First-principles data

formula & space group & case & method & remark & result & measured \\
\hline
Al-alloyed Cu6Sn5 (Al site fraction 3/10 on the Sn sublattice) & - & - & r²SCAN & - & relative volume of formation -3.68 %; ΔHf -0.0677 eV/atom; ΔE vs. competing phases 0.0589 eV/atom & - \\
NbCo2Zn & Fm-3m & - & PBEsol+DMFT & - & linear specific heat coefficient γ 17.236 mJ/(mol K²) & - \\
Zr2GeN4 & Pmma & - & PET-MAD, harmonic, on a structure that the potential relaxed and DFT didn't & - & MLIP ratio of the top to the bottom of the first phonon gap (1 if gapless) 1; MLIP zero-point energy E_ZPE 73.8 meV per atom; MLIP vibrational entropy S_vib at 298 K 117.6 J/(mol K) & - \\
Pd8GaSi2 & C2/m & - & r²SCAN & - & convex hull distance ΔE_hull 34 meV per atom; atomisation energy per atom 4.67 eV/atom; density of states at the Fermi energy 0.37 per eV per atom; band-structure Sommerfeld coefficient γ_band 9.6 mJ/(mol K²); density 10.09 g/cc & - \\
Ti2TaW5 & C2/m & under biaxial strain of +3% in the (001) plane & PBEsol+DMFT & - & linear specific heat coefficient γ 16.200 mJ/(mol K²) & - \\
K3Cu2VCl9 & P-3m1 & - & r²SCAN+U & - & convex hull distance ΔE_hull 30 meV per atom; density of states at the Fermi energy 0.16 per eV per atom; band-structure Sommerfeld coefficient γ_band 5.9 mJ/(mol K²); density 2.92 g/cc & - \\
amorphous Hf0.55Zr0.45Ox & - & - & r²SCAN+rVV10 & a learned potential made the glass & phonon entropy Sph (T = 300 K) 2.36 k_B per atom; vibrational zero-point energy 67.8 meV per atom & - \\
TiTaFeCo & F-43m & (110) facet, thickness t = 4.2 Å & PBEsol+DMFT & - & linear specific heat coefficient γ 12.392 mJ/(mol K²) & - \\
rock-salt HfN & Fm-3m & - & PBEsol, harmonic & - & PBEsol first phonon gap edge ratio (upper/lower, 1 if gapless) 2.73; zero-point vibrational energy calculated with PBEsol 60.0 meV per atom; vibrational contribution to the entropy at T = 298 K from DFT-PBEsol 44.8 J/(mol K) & standard entropy = 45.66 J/(mol K) (298 K) \\
V3Re & Fm-3m & - & PBEsol & - & lowest zone-centre optic mode frequency (negative when imaginary) 218.1 cm⁻¹; average linear CTE at 300 K 6.166 ppm/°C; mode-averaged Grüneisen parameter at T = 300 K 1.633; heat capacity Cp at 300 K 93.08 J/(mol K); entropy (298.15 K) 103.72 J/(mol K) & - \\
Ba3Au4Ge4 & Immm & - & r²SCAN & - & convex hull distance ΔE_hull 21 meV per atom; atomisation energy per atom 3.85 eV/atom; density of states at the Fermi energy 0.50 per eV per atom; band-structure Sommerfeld coefficient γ_band 13.0 mJ/(mol K²); density 8.78 g/cc; SOC-corrected formation energy -0.651 eV/atom & - \\
Ti2IrN & R-3m & - & r²SCAN & - & convex hull distance ΔE_hull 111 meV per atom; atomisation energy per atom 6.66 eV/atom; density of states at the Fermi energy 0.71 per eV per atom; band-structure Sommerfeld coefficient γ_band 6.68 mJ/(mol K²); density 10.17 g/cc; SOC-corrected formation energy -1.337 eV/atom & - \\
Hf12InAl3 & P4/mmm & - & r²SCAN & - & convex hull distance ΔE_hull 12 meV per atom; atomisation energy per atom 5.82 eV/atom; density of states at the Fermi energy 0.76 per eV per atom; band-structure Sommerfeld coefficient γ_band 28.8 mJ/(mol K²); density 11.85 g/cc; SOC-corrected formation energy -0.226 eV/atom & - \\
YCo9Si4 & I4/mcm & - & r²SCAN & - & convex hull distance ΔE_hull 9 meV per atom; atomisation energy per atom 5.07 eV/atom; density of states at the Fermi energy 0.33 per eV per atom; band-structure Sommerfeld coefficient γ_band 10.9 mJ/(mol K²); density 7.20 g/cc & Sommerfeld coefficient = 200 mJ/(mol K²) (roughly, from the specific heat, on a polycrystal) \\
SrAu2InGa & P4/nmm & - & r²SCAN & - & convex hull distance ΔE_hull 38 meV per atom; atomisation energy per atom 3.38 eV/atom; density of states at the Fermi energy 0.42 per eV per atom; band-structure Sommerfeld coefficient γ_band 4.95 mJ/(mol K²); density 9.49 g/cc; SOC-corrected formation energy -0.615 eV/atom & - \\
rhombohedral barium titanate (BaTiO3) & - & external pressure of 4 GPa & PET-OMAD-S (machine-learned potential) & - & entropy (298.15 K) 105.50 J/(mol K) & BaTiO3 (P4mm) at ambient pressure: standard entropy = 107.9 J/(mol K) (298 K) \\
KZnBi & P63/mmc & - & r²SCAN+rVV10 & - & convex hull distance ΔE_hull 0.0 meV per atom; atomisation energy per atom 2.08 eV/atom; density of states at the Fermi energy 0.015 per eV per atom; band-structure Sommerfeld coefficient γ_band 0.09 mJ/(mol K²); density 5.32 g/cc; SOC-corrected formation energy -0.349 eV/atom & - \\
IrGe & Pnma & - & Eliashberg theory (on r²SCAN's linear response, with PBEsol's spin-orbit correction) & - & γ (r2SCAN, with SOC correction if any) 4.79 mJ/(mol K²); Tc (anisotropic Eliashberg, r2SCAN, any SOC correction included) 4.9 K; λ 0.82; Tc (isotropic Migdal–Eliashberg) 4.3 K; relative spread of the superconducting gap over the Fermi surface (r2SCAN, with any SOC correction) 57 %; clean-limit London penetration depth (r2SCAN, with any spin-orbit correction) 56 nm & Sommerfeld coefficient = 3.52 mJ/(mol K²) (below 6 K, from the heat capacity, on a polycrystal), electron–phonon coupling constant = 0.78 (polycrystal, by McMillan's formula, McMillan formula from measured Tc and calorimetric Debye temperature), superconducting temperature = 4.7 K \\
amorphous Al0.71Hf0.29O1.645 & - & - & r²SCAN+rVV10 & a learned potential made the glass & phonon entropy Sph (T = 300 K) 1.86 k_B per atom; vibrational zero-point energy 83.2 meV per atom & - \\
Ta3Fe5B2 & P4/mbm & - & r²SCAN & - & convex hull distance ΔE_hull 120 meV per atom; atomisation energy per atom 6.22 eV/atom; density of states at the Fermi energy 0.29 per eV per atom; band-structure Sommerfeld coefficient γ_band 6.9 mJ/(mol K²); density 12.36 g/cc; SOC-corrected formation energy -0.269 eV/atom & - \\
Lu3CuO6 & P-1 & - & r²SCAN & - & isochoric heat capacity CV at T = 50 K 36 J/(mol K); isochoric heat capacity CV at T = 100 K 85 J/(mol K); isochoric heat capacity CV at T = 200 K 158 J/(mol K); isochoric heat capacity CV at T = 298 K 197 J/(mol K); isochoric heat capacity CV at T = 600 K 234 J/(mol K); isochoric heat capacity CV at T = 1000 K 244 J/(mol K) & - \\
LaYTeSe & R3m & - & r²SCAN+rVV10 & - & convex hull distance ΔE_hull 45 meV per atom; atomisation energy per atom 5.35 eV/atom; density of states at the Fermi energy 0.20 per eV per atom; band-structure Sommerfeld coefficient γ_band 1.84 mJ/(mol K²); density 6.30 g/cc; SOC-corrected formation energy -1.905 eV/atom & - \\
MgAg2Ga6 & P21/c & - & r²SCAN & - & convex hull distance ΔE_hull 107 meV per atom; atomisation energy per atom 2.67 eV/atom; density of states at the Fermi energy 0.32 per eV per atom; band-structure Sommerfeld coefficient γ_band 6.75 mJ/(mol K²); density 6.54 g/cc & - \\
PtCoSn & C2/m & cell parameters taken from PtCoGa & PBEsol+DMFT & - & linear specific heat coefficient γ 9.087 mJ/(mol K²) & - \\